Computed values

GaVSe3 [Pnma]
functional: r2SCAN
atomic volume: 24.3 A^3/atom

MgCdZnO$_3$ [P3m1, #156], biaxially strained by -0.5% in the (0001) plane
functional: PBEsol+U
atomic volume: 13.1 A^3/atom

SiP [Pnnm, #58]
functional: vdW-DF2
atomic volume: 22.3 A^3/atom
experimental value: SiP (Cmc21): volume 20.64 Å³/atom (293 K, diffraction)

β-Ge$_3$N$_4$ [P6$_3$/m, #176]
functional: PET-MAD-S 1.6 (machine-learned potential)
atomic volume: 12.3 A^3/atom

Mn$_2$IrCo$_2$PtAl$_2$ [P-4m2, #115]
functional: PBEsol
atomic volume: 12.7 A^3/atom

YBiO$_3$ [Pnma, #62]
functional: HSE06+D3
atomic volume: 13.7 A^3/atom

Ti6Sn5 [Immm]
functional: r2SCAN
atomic volume: 19.6 A^3/atom
experimental value: volume 20.18 Å³/atom (diffraction)

Ti3MoMn [Cmcm]
functional: r2SCAN
atomic volume: 15.8 A^3/atom

N [Cmcm, #63], uniaxial strain ε = +1.5% along [010]
functional: rev-vdW-DF2
remark: doubtful: two programs disagree under rev-vdW-DF2
atomic volume: 21.5 A^3/atom

HfAs$_2$ [Pnma, #62]
functional: OFR2
atomic volume: 18.4 A^3/atom

Ni$_3$B [Pnma, #62]
functional: revPBE
atomic volume: 9.6 A^3/atom
experimental value: volume 9.48 Å³/atom (293 K, diffraction)

Ag$_3$TeSe$_4$ [Cmmm, #65], uniaxial strain ε = +1% along [001]
functional: PBEsol
atomic volume: 21.3 A^3/atom

YGe$_2$ [I4$_1$/amd, #141], biaxially strained by -1% in the (001) plane
functional: LDA
atomic volume: 20.1 A^3/atom

Sc$_3$Ag$_4$Sn$_4$ [Immm, #71]
functional: r2SCAN
atomic volume: 21.7 A^3/atom

Zr$_6$NiS$_2$ [P-62m, #189]
functional: r2SCAN
atomic volume: 18.4 A^3/atom

MgPb3Sn2Se6 [P3m1]
functional: r2SCAN
atomic volume: 27.3 A^3/atom